Calculated properties

At the r²SCAN+rVV10 level, Sn₂Al₂O₇ (No. 15) shows a bulk modulus B_0 of 114 GPa.
At the r2SCAN level, Zn₃Mg₅ (No. 139) shows a N_3d(E_F) of Zn in states/(eV·Zn atom) of 0.005.
At the r²SCAN+rVV10 level, Pnma SrHfO3(001) on Fm-3m K2Te(110) shows a work of interfacial separation of 0.784 J/m^2, a smallest cross-interface atomic separation of 2.75 Å and an interface dipole of 0.481 eV.
According to r2SCAN, In₂Rh₄LaCa (No. 187) has an unscreened Drude plasma energy of 3.27 eV, an unscreened plasma energy (minimum over polarisation directions) of 2.61 eV, a lowest plasmon excitation energy of 10.32 eV, a −ε′/ε″ (633 nm) of 0.20, an absorptance averaged over the solar spectrum in the opaque limit of 40 % and a light transmittance τ_v of a 10 nm layer of 26 %.
At the an estimate of Ce³⁺'s light (r²SCAN+U ΔSCF and a learned potential's force constants, scaled to measurement) level, GdNa₃I₃Br₃ (No. 146) shows an est. Ce(III) 5d-to-4f transition energy in emission of 3.23 eV.
According to r2SCAN, Al₉Sr₅(01-12) (No. 166) (terminated by Al over Sr) has a directionally averaged tensile surface stress of 1.0 N/m.
According to r2SCAN, Ru₂CaSiP (No. 107) has a bulk modulus B_0 of 128 GPa.
According to r²SCAN+rVV10, CuKTe (No. 194) has an average phonon frequency of the K atoms of 116 1/cm, an average phonon frequency of the Cu atoms of 124 1/cm and an average phonon frequency of the Te atoms of 105 1/cm.
When CdS (P63mc) is measured, the volume is 25.12 Å³/atom (diffraction). According to HSE06, wurtzite CdS (P63mc) has a V/N of 25.6 Å3/atom.
At the r²SCAN+rVV10 level, Gd₃LaO₄Br₄ (No. 38) shows a m_dh* of 3.2 mₑ, an effective density of states for holes at T = 300 K of 1.5e+20 cm^-3 and an E(VB) − E(VB−1) in the spin channel of the valence-band maximum of 0.01 eV.
At the r²SCAN with HSE06 band edges level, a Pᵢ center in Zn₂NaRbP₂ (No. 164) (remark: further charges may be stable) shows an acceptor ionization energy (0/1-) of 0.34 eV and a (0/1-) level's depth below the conduction band minimum of 1.28 eV.
According to r2SCAN, the 193Ir Mössbauer spectrum of CmRhIr (Imma) has an isomer shift at Ir nuclei with respect to a metallic Ir absorber of 1.29 mm/s.
According to r²SCAN+U+rVV10, VSnLi₂Br₆ (No. 146) has a conduction-band density-of-states effective mass of 4.0 mₑ, an effective density of states at the conduction band edge at 300 K of 2e+20 cm^-3, a splitting between the lowest CB and the next like-spin CB of 0.10 eV, a hole eff. mass of 7.7 mₑ, a m_dh* of 12 mₑ and an effective density of states for holes at T = 300 K of 1e+21 cm^-3.
According to HSE06, ZrPbP₂O₈ (No. 164) (on the lattice of BaZrP2O8) has an average nearest-neighbor distance ⟨d_NN⟩ of 1.694 Å and an avg. NN distance at the Pb site (12 neighbors) of 3.018 Å.
According to r2SCAN, Mg₁₄YSi (No. 38) has a ratio of absorption cross-section to particle volume for a small sphere suspended in water at wavelengths of 400 to 700 nm of 9.3 μm²/μm³ and a ratio of absorption cross-section to particle volume for a small sphere suspended in water at wavelengths of 700 to 1350 nm of 2.1 μm²/μm³.
At the r2SCAN level, Ga₄ZnPt₃Sr₂ (No. 115) shows a principal component of the electric field gradient at the strontium site of 2.81 ×10²¹ V/m², an asymmetry parameter η of the Sr EFG tensor of 0.36, a magnitude of e²qQ/h at the Sr site of 20.7 MHz, a highest Sr NQR frequency of 3.42 MHz, a principal component of the electric field gradient at the zinc site of 0.92 ×10²¹ V/m² and an asymmetry parameter η of the Zn EFG tensor of 0.00.
According to r2SCAN, Cs2SrMg2S4 (C2/m) (+1.6% biaxial strain in the (001) plane) has an elastic strain energy of 2.956 meV/atom and an average of the two in-plane principal stresses (tension taken as positive) of 0.968 GPa.
At the r2SCAN level, PuYSrO₆ (No. 163) shows a conduction-band density-of-states effective mass of 12 mₑ, an effective density of states at the conduction band edge at 300 K of 1.1e+21 cm^-3, a splitting between the lowest CB and the next like-spin CB of 0.00 eV, an energy separation to the opposite-spin conduction band minimum of 0.14 eV, a hole eff. mass of 5.0 mₑ and a m_dh* of 3.5 mₑ.
According to r²SCAN with spin–orbit coupling, CB electrons in YVO₈Se₂ (No. 39) has a thermoelectric power at 600 K and a carrier density of 1e+18 cm⁻³ of -756 μV K⁻¹, a thermoelectric power at 600 K and a carrier density of 1e+19 cm⁻³ of -558 μV K⁻¹, a thermoelectric power at 600 K and a carrier density of 1e+20 cm⁻³ of -359 μV K⁻¹ and a thermoelectric power at 600 K and a carrier density of 1e+21 cm⁻³ of -152 μV K⁻¹.
At the r²SCAN+rVV10 level, the W(100) (Im-3m)/CaTa₄O₁₁(10-12) (P6₃22) interface shows a smallest cross-interface atomic separation of 1.96 Å and an interface dipole of 0.707 eV.
At the r²SCAN+rVV10 with HSE06 band edges level, a N_Se center in GaCdSbSe (No. 160) shows an acceptor ionization energy (0/1-) of 0.03 eV and a (0/1-) level's depth below the conduction band minimum of 0.94 eV.
At the r²SCAN+rVV10 level, C₁₃H₉CoN₅O₅ (No. 15) shows a V/N of 9.4 Å3/atom.
At the r2SCAN level, Ir₃ZrY₂ (No. 194) shows a density of states at the Fermi energy of 0.48 per eV per atom.
According to r2SCAN, C15 LaRu2 (Fd-3m) has a principal component of the electric field gradient at the lanthanum site of -2.87 ×10²¹ V/m², an asymmetry parameter η of the La EFG tensor of 0.00, a magnitude of e²qQ/h at the La site of 14.3 MHz, a highest La NQR frequency of 3.06 MHz, a principal component of the electric field gradient at the ruthenium site of -4.80 ×10²¹ V/m² and an asymmetry parameter η of the Ru EFG tensor of 0.26.
According to r²SCAN+rVV10, TeS (P212121) has a bulk modulus B_0 of 10 GPa.
At the r2SCAN level, Zn₅Cu₄La₂ (No. 69) shows an unscreened Drude plasma energy of 4.04 eV, an unscreened plasma energy (minimum over polarisation directions) of 3.55 eV, a lowest plasmon excitation energy of 12.30 eV, a −ε′/ε″ (633 nm) of 0.30, an absorptance averaged over the solar spectrum in the opaque limit of 37 % and a light transmittance τ_v of a 10 nm layer of 27 %.
At the PBEsol level, ZrInN₂ (No. 123) shows a near-Fermi-level density of states (DOS, window half-width ≈ 0.2 eV) of 0.282 states/eV per atom, an average Fermi velocity of 7.914 10⁵ m/s, a polycrystalline shear modulus in the Voigt-Reuss-Hill approximation of 78.75 GPa, an E_Hill of 208.8 GPa, a c11 of 356.8 GPa and a c12 of 131.1 GPa.
According to r2SCAN, brizziite (NaSbO₃) has a principal component of the electric field gradient at the sodium site of 0.087 ×10²¹ V/m², an asymmetry parameter η of the Na EFG tensor of 0.00, a magnitude of e²qQ/h at the Na site of 0.220 MHz, a highest Na NQR frequency of 0.110 MHz, a principal component of the electric field gradient at the antimony site of 3.37 ×10²¹ V/m² and an asymmetry parameter η of the Sb EFG tensor of 0.00.
At the r2SCAN level, MgNa₂Cl₄ (No. 55) shows an elastic shear modulus of 14.8 GPa, a Young's modulus (Y) of 38.1 GPa, a Poisson ratio (ν) of 0.29, a crystal density of 2.27 g/cm³, a bulk modulus B of 29.9 GPa and a universal anisotropy factor A_U of 0.35.
At the r2SCAN level, Y2Ni2Ge (C2/c) shows an average Bader volume per Y atom of 15.7 Å3, an average Bader volume per Ni atom of 18.2 Å3 and an average Bader volume per Ge atom of 22.8 Å3.
According to r²SCAN shifted to the HSE06 gap, OsCaBaO₆ (No. 149) has an ordinary refractive index at 589 nm of 2.52 and a c-axis refractive index at 589 nm of 2.49.
At the r2SCAN level, ZrPu₂Li₃S₆ (No. 12) shows a number of electrons in occupied 6d states per Pu atom of 2.0, a number of electrons in occupied 5f states per Pu atom of 5.4, a barycentre of the filled part of the Pu 5f band referenced to the Fermi energy of -1.00 eV, a number of electrons in occupied 4d states per Zr atom of 2.6, a number of electrons in occupied 3p states per S atom of 4.7 and a barycentre of the filled part of the S 3p band referenced to the Fermi energy of -4.01 eV.